Simulation summary

## alpha-cristobalite-like carbon dioxide
GGA-PBEsol results
effective mass of electrons: 0.92 m₀

## graphite (C) (space group P63/mmc), +1% biaxial strain in the (0001) plane
rev-vdW-DF2 results
polycrystalline shear modulus in the Voigt-Reuss-Hill approximation: 120.4 GPa
E_Hill: 283.4 GPa
c11: 998.4 GPa
c12: 147.3 GPa
c13: -9.91 GPa
c33: 41.94 GPa
experimental value: unstrained C (P63/mmc): C11 1109 GPa (single crystal, 300 K), C33 38.7 GPa (single crystal, 300 K); unstrained C (graphite, P63/mmc): shear modulus 9.7 GPa (polycrystal, 298 K, isotropic graphite, extrapolated to zero porosity), Young's modulus 1000 GPa (single crystal, whisker, tensile modulus along whisker axis), C12 180 GPa (single crystal, 293 K), C13 15 GPa (single crystal, 293 K)

## r-BN (space group R3m), sheet, 1 layer
r²SCAN+rVV10 results
cleavage energy Ecl: 0.35 J/m^2

## BeB2O4 (space group Cc), no spin
GGA-PBE results
density: 3.32 g/cm3
atomisation energy per atom: 6.43 eV per atom

## Ga2AlPN2 (space group I-4m2)
GGA-PBEsol results
atomic volume: 13.5 Å3/atom

## HoCuSnCl6 (space group R3)
r²SCAN results
dh: 34.1 pC/N
largest shear piezoelectric strain constant: 38.9 pC/N
maximum thickness-shear electromechanical coupling coefficient k²: 7.7 %

## HAlO2 (space group Pmn21), +1.5% biaxial strain in the (001) plane
PBE+D3(BJ) results
atomic volume: 7.3 Å3/atom
experimental value: unstrained HAlO2 (Pmn21): volume 7.05 Å³/atom (diffraction)

## tetragonal dilithium manganese silicate (Li₂MnSiO₄) (space group I-4, no. 82), double counting: following, kelvin: 600
PBEsol+DMFT at 600 K, paramagnetic results
Eg (DMFT, paramagnetic): 4.9 eV
maximum persistent local moment μ_loc (one Cartesian component, paramagnetic DMFT): 4.8 μB
maximum DMFT instantaneous local moment √⟨m_z²⟩: 4.84 μB